| formula | space group | system | experiment | method | remark | result |
|---|---|---|---|---|---|---|
| Y5ZrSb6 | C2/m | neutral Y vacancy (site 1 of 3), 36-atom cell, from the pure elements | - | LDA | doubtful: it includes the strain energy of another functional's geometry | ΔEf 4.10 eV |
| Cu6SnWS8 | F-43m | - | - | r2SCAN with spin–orbit coupling | The undoped crystal's own electrons and holes change the coefficient by 10 μV/K or more up to 10¹⁸ per cm³ at 600 K and up to 10¹⁹ at 900 K, and the second set's often at heavier doping and lower temperature too. Those values hang on the gap, and on giving electrons and holes the same relaxation time. r2SCAN usually makes a gap too narrow. HSE06 gives these bands a gap of 1.60 eV | intrinsic electrical conductivity divided by the relaxation time at 600 K 0.0043 ×10¹⁸ per Ω m s; intrinsic electrical conductivity divided by the relaxation time at 900 K 0.078 ×10¹⁸ per Ω m s |
| tetragonal Tl2LiPSe4 | I-4 | - | - | r2SCAN+rVV10 shifted to the HSE06 gap | - | n⊥c (λ = 589 nm) 3.01; nc(589 nm) 2.90 |
| Co2Si | Fm-3m | +2% biaxial strain in the (001) plane | unstrained Co2Si (Pnma): volume 10.89 Å³/atom (diffraction) | PET-OMat-S (machine-learned potential) | - | V/N 12.5 Å3/atom |
| trigonal Al2Ga2Se3S | P3m1 | at 4 GPa | - | r2SCAN+D3(BJ) | - | lattice parameter a 3.630 Å; lattice parameter c 30.48 Å; calculated density 4.414 g/cc; mean nearest-neighbour distance 2.384 Å; shortest center-to-vertex distance in the Se coordination polyhedron 2.397 Å; longest Se bond length in the first coordination shell 2.413 Å |
| orthorhombic Ga2Ca3As4 | Pnnm | holes | - | r2SCAN with spin–orbit coupling | The undoped crystal's own electrons and holes change the coefficient by 10 μV/K or more up to 10¹⁸ per cm³ at 600 K and up to 10¹⁹ at 900 K, and the second set's often at heavier doping and lower temperature too. Those values, of which some even have their sign reversed, hang on the gap, and on giving electrons and holes the same relaxation time. r2SCAN usually makes a gap too narrow. HSE06 gives these bands a gap of 0.77 eV | S at carrier concentration 1e+18 cm⁻³ and T = 300 K 339 μV K⁻¹; S at carrier concentration 1e+19 cm⁻³ and T = 300 K 172 μV K⁻¹; S at carrier concentration 1e+20 cm⁻³ and T = 300 K 84 μV K⁻¹; S at carrier concentration 1e+21 cm⁻³ and T = 300 K 35 μV K⁻¹ |
| tetragonal SnNb14Ta | P4/mmm | - | - | r2SCAN | - | Nb–Nb nearest-neighbor distance 2.81 Å; shortest Ta–Nb distance 2.86 Å; shortest Nb–Sn distance 2.94 Å |
| InCr2F6 | C2 | - | - | HSE06 | - | computed VBM–CBM gap 3.17 eV |
| Hg3TeSe2 | Cc | - | - | HSE06 with spin–orbit coupling | - | smallest eigenvalue of the σ/τ tensor at zero doping and 300 K 0.50 ×10¹⁸ per Ω m s; smallest eigenvalue of the σ/τ tensor at zero doping and 600 K 1.5 ×10¹⁸ per Ω m s; smallest eigenvalue of the σ/τ tensor at zero doping and 900 K 2.7 ×10¹⁸ per Ω m s |
| tetragonal Pd5TiSb | P4/mmm | - | - | r2SCAN | - | imaginary part of the dielectric constant due to interband transitions at 3 eV 20; imaginary part of the dielectric constant due to interband transitions at 5 eV 5.9 |
| tetragonal GaIn5S8 | I-4 | -2% uniaxial strain along [110] | - | r2SCAN | doubtful: the cell's symmetry or starting geometry may have kept it from a lower structure | lowest ω_opt(Γ) (< 0 if imaginary) 25.15 cm⁻¹ |
| rhombohedral Ga2ZnRuSc4 | R-3m | - | - | r2SCAN | - | imaginary part of the dielectric constant due to interband transitions at 0.5 eV 68; imaginary part of the dielectric constant due to interband transitions at 0.75 eV 43; imaginary part of the dielectric constant due to interband transitions at 1 eV 28; imaginary part of the dielectric constant due to interband transitions at 1.25 eV 24; imaginary part of the dielectric constant due to interband transitions at 1.5 eV 21; imaginary part of the dielectric constant due to interband transitions at 2 eV 17 |
| SrYbH2Cl2 | P4mm | - | - | r2SCAN | - | mn* parallel to the (001) plane 0.48 m_0; effective electron mass in the c direction 0.86 m_0 |
| hexagonal Ni3BaS3 | P63/m | - | - | r2SCAN | - | shortest Ni–S distance 2.30 Å; shortest Ba–S distance 3.26 Å |
| orthorhombic Al2In3N4As | Imm2 | - | - | PET-OMat-S (machine-learned potential) | without LO-TO splitting | highest phonon wavenumber at q = 0 (without LO–TO splitting) 588 cm⁻¹ |
| tetragonal ZnMoNb2 | P4/mmm | - | - | MS0 | - | formation energy per atom -0.09 eV/atom |